According to r2SCAN, SrLi2In2P2 (R-3m) (lattice fixed to that of Na2Li2SrP2) has a calculated E_gap of 0.00 eV.
According to GW (G₀W₀@r2SCAN), Bi2OS2 (C2/m) has a calculated E_gap of 2.17 eV. When Bi2OS2 (tetragonal layered, CeOBiS2 type, P4/nmm) is measured, the band gap is 0.99 eV (powder, diffuse reflectance).
At the r2SCAN+rVV10 level, double perovskite SmBa2SbO6 (remark: 4f levels left out) shows a calculated E_gap of 4.86 eV.
At the revTPSS level, RuSn2 (I4/mcm) shows a calculated E_gap of 0.00 eV.
At the r2SCAN+D3(BJ) level, NbTaO2I4 (Cm) shows a calculated E_gap of 1.00 eV.
At the rVV10 level, CdGeN2 (R3m) (on the lattice of ZnGeN2) shows a calculated E_gap of 0.00 eV.
According to LDA, Au2NpSi2 (I4/mmm) has a calculated E_gap of 0.00 eV.
At the HSE12 level, Al2Ga3InAs2Sb4 (P1) (under uniaxial strain of -1% in the [010] direction) shows a calculated E_gap of 1.28 eV.